{"compound": "Sr3GeO", "space_group": "Pnma", "system": "+1.2% [010] uniaxial strain", "method": "r2SCAN", "a [Å]": 7.153, "unit-cell parameter b [Å]": 10.25, "unit-cell parameter c [Å]": 7.119, "density [g/cm^3]": 4.475, "average distance from each atom to its closest neighbor [Å]": 2.696, "d_min(Sr–first shell) [Å]": 2.563, "observed": "Sr3GeO (Pnma): a = 7.133, b = 10.097, c = 7.145 Å (diffraction, on the paper's own axes)"}
{"compound": "Sc-Ni-In compound Sc4Ni2In5", "space_group": "P2/m", "method": "r2SCAN", "nickel electric field gradient (Vzz) [×10²¹ V/m²]": 5.73, "asymmetry parameter η of the Ni EFG tensor": 0.51, "Ni NQCC (absolute value) [MHz]": 22.5, "highest pure quadrupole resonance frequency of nickel [MHz]": 11.7}
{"compound": "AgTe2Se3", "space_group": "Immm", "method": "r2SCAN+rVV10", "Se 4p electron count per atom (filled states)": 4.4, "mean energy of the filled selenium 4p states measured from the Fermi level [eV]": -3.44}
{"compound": "LuGeTeO6", "space_group": "P312", "method": "SOGGA11", "E_f [eV/atom]": -1.53}
{"compound": "AcGaZrO5 (actinium gallium zirconium oxide)", "space_group": "C2/c", "method": "HSE06", "calculated Eg (direct) [eV]": 5.68, "calculated SOC-corrected band gap [eV]": 5.56, "calculated lowest direct energy gap with spin–orbit effects [eV]": 5.56}
{"compound": "Ir-Pt-Cu-Al compound IrPtCu2Al4", "space_group": "P3m1", "method": "optB88-vdW", "remark": "doubtful: it includes the strain energy of another functional's geometry", "E_f [eV/atom]": -0.60}
{"compound": "Cu-Zn-Al compound Cu5ZnAl2", "space_group": "P4/mmm", "method": "r2SCAN", "CIE 1976 lightness": 69, "a* (CIELAB colour)": 13, "CIELAB b* (+ yellow, − blue)": -13, "C*ab": 18}
{"compound": "Rh-Pt-In compound RhPt3In", "system": "(001)-cut slab, ~8 Å thick ({110} of the parent tetragonal lattice)", "method": "HISS+SOC", "remark": "doubtful: this k-mesh is coarse for a metal", "E_vac − EF [eV]": 5.05}
{"compound": "Ag6TaVSe8", "space_group": "P-4m2", "method": "r2SCAN and r2SCAN+rVV10", "static k value": 6.2}
{"compound": "MnP-type RhAs", "method": "r2SCAN", "r.m.s. band velocity at the Fermi level [×10⁶ m/s]": 0.38, "ω_log [meV]": 15, "coupling-weighted RMS phonon energy [meV]": 17, "λ⟨ω²⟩ [meV²]": 130, "phonon energy at which the cumulative electron-phonon coupling λ(ω) reaches half its total [meV]": 15, "maximum phonon energy [meV]": 33}
{"compound": "Rb2AgNbS4 (rubidium silver niobium sulfide)", "space_group": "Fddd", "system": "at 300 kelvin", "method": "r2SCAN+rVV10", "median mean free path (MFP) of heat-conducting phonons [nm]": 4.1, "thermal-conductivity-weighted median phonon group velocity [km/s]": 1.5, "median relaxation time of heat-carrying phonons [ps]": 3.3}
{"compound": "CuAlCr4S8 (copper aluminum chromium sulfide)", "space_group": "F-43m", "system": "at 300 kelvin", "method": "r2SCAN", "median mean free path (MFP) of heat-conducting phonons [nm]": 230, "thermal-conductivity-weighted median phonon group velocity [km/s]": 3.3, "median relaxation time of heat-carrying phonons [ps]": 53}
{"compound": "CuPdO3 (copper palladium oxide)", "space_group": "Cmc2_1", "method": "HSE06", "calculated E_gap [eV]": 0.26}
{"compound": "Ag2CdSnS4", "space_group": "I-42m", "system": "Sb on Sn's site", "method": "HSE06", "(+/0) thermodynamic transition level above the valence band edge [eV]": 1.09, "(+/0) thermodynamic transition level below the conduction band edge [eV]": 0.22}
{"compound": "SnPd4Zr4GeSi2", "space_group": "Pm", "method": "r2SCAN+rVV10", "average volume per atom [A^3/atom]": 19.3}
{"compound": "CSb7", "space_group": "R3m", "method": "r2SCAN+rVV10", "total magnetic moment per atom [μ_B/atom]": 0.00}
{"compound": "In4Te3", "space_group": "Pnnm", "system": "(010) surface, ending in Te over In, In and Te", "method": "r2SCAN+rVV10", "E_surf [J/m2]": 0.38}
{"compound": "RuRb2Br2F4", "space_group": "P-1", "method": "r2SCAN", "rubidium electric field gradient (Vzz) [×10²¹ V/m²]": 2.79, "asymmetry parameter η of the Rb EFG tensor": 0.77, "Rb NQCC (absolute value) [MHz]": 9.01, "highest pure quadrupole resonance frequency of rubidium [MHz]": 4.93, "ruthenium electric field gradient (Vzz) [×10²¹ V/m²]": 18.4, "asymmetry parameter η of the Ru EFG tensor": 0.26}
{"compound": "Ca-In-Sn compound Ca2In4Sn3", "space_group": "C2/m", "method": "r2SCAN", "imaginary part of the interband dielectric function at 0.5 eV": 129, "imaginary part of the interband dielectric function at 0.75 eV": 85, "imaginary part of the interband dielectric function at 1 eV": 59, "imaginary part of the interband dielectric function at 1.25 eV": 46, "imaginary part of the interband dielectric function at 1.5 eV": 37, "imaginary part of the interband dielectric function at 2 eV": 23}
{"compound": "LiTl3Mn2Cl8 (lithium thallium manganese chloride)", "space_group": "P-3m1", "method": "r2SCAN+U+rVV10", "magnitude of the spin contribution to the manganese magnetic moment in the presence of SOC [Bohr magnetons]": 4.27}
{"compound": "C13H9BCl3N", "space_group": "P-1", "method": "HSE06", "calculated Eg (direct) [eV]": 2.53, "calculated SOC-corrected band gap [eV]": 2.53}
{"compound": "YFeW2O8 (yttrium iron tungsten oxide)", "space_group": "P-1", "method": "r2SCAN+U", "average volume per atom [A^3/atom]": 12.0}
{"compound": "Rb2YScTe4 (rubidium yttrium scandium telluride)", "space_group": "P2/m", "system": "zirconium incorporated on the scandium sublattice (Zr_{Sc}), in the growth environment that most promotes this defect", "method": "r2SCAN+rVV10 with HSE06 band edges", "formation energy E_f of the defect with charge +1 for a Fermi level at the top of the valence band [eV]": -0.85, "formation energy E_f of the defect with charge 0 for a Fermi level at the top of the valence band [eV]": 0.30, "formation energy E_f of the defect with charge -1 for a Fermi level at the top of the valence band [eV]": 1.98}
{"compound": "Ca5Bi2As (calcium bismuth arsenide)", "space_group": "Pnma", "method": "r2SCAN+rVV10", "As NQCC (absolute value) [MHz]": 40.2, "highest pure quadrupole resonance frequency of arsenic [MHz]": 20.1}
{"compound": "Al4N3P", "space_group": "P3m1", "system": "at 6 GPa", "method": "MACE-MPA-0 (machine-learned potential)", "lowest q = 0 optical phonon frequency ν_opt (minus sign if imaginary) [1/cm]": 96.94}
{"compound": "Nb(S2)(P2S6)", "space_group": "Cmce", "method": "r2SCAN+rVV10", "energy above hull (E_hull) [meV atom⁻¹]": 10, "cohesive energy (E_coh) [eV/atom]": 4.01, "density [g/cm^3]": 2.43}
{"compound": "Zn2Pb2S3Te", "space_group": "R3m", "method": "HSE06", "E_f [eV/atom]": -0.56}
{"compound": "AgAuAl2S4 (silver gold aluminum sulfide)", "space_group": "P3m1", "system": "m/n superlattice, m = 2, n = 2", "method": "PBEsol", "average volume per atom [A^3/atom]": 17.8}
{"compound": "BaRu2O6 (barium ruthenium oxide)", "space_group": "P-31m", "method": "r2SCAN", "mh* (ab plane) [m_0]": 0.91, "hole effective mass along [001] [m_0]": 2.9}
{"compound": "Rb8Fe2O7 (rubidium iron oxide)", "space_group": "P2_1/c", "system": "(1 1 0) facet, Rb-terminated, with Rb beneath, from the bulk band edges", "method": "HSE06", "conduction band minimum below the vacuum level [eV]": -0.11}
{"compound": "KYbBr3 (potassium ytterbium bromide)", "space_group": "Pm-3m", "system": "+1.5% (111) biaxial strain", "method": "r2SCAN+SOC", "remark": "4f levels left out", "calculated E_gap [eV]": 4.47}
{"compound": "SrCa(O2)2", "space_group": "C2/m", "method": "r2SCAN", "density [g/cm^3]": 4.09, "ΔE vs. competing phases [meV atom⁻¹]": 48, "cohesive energy (E_coh) [eV/atom]": 4.60}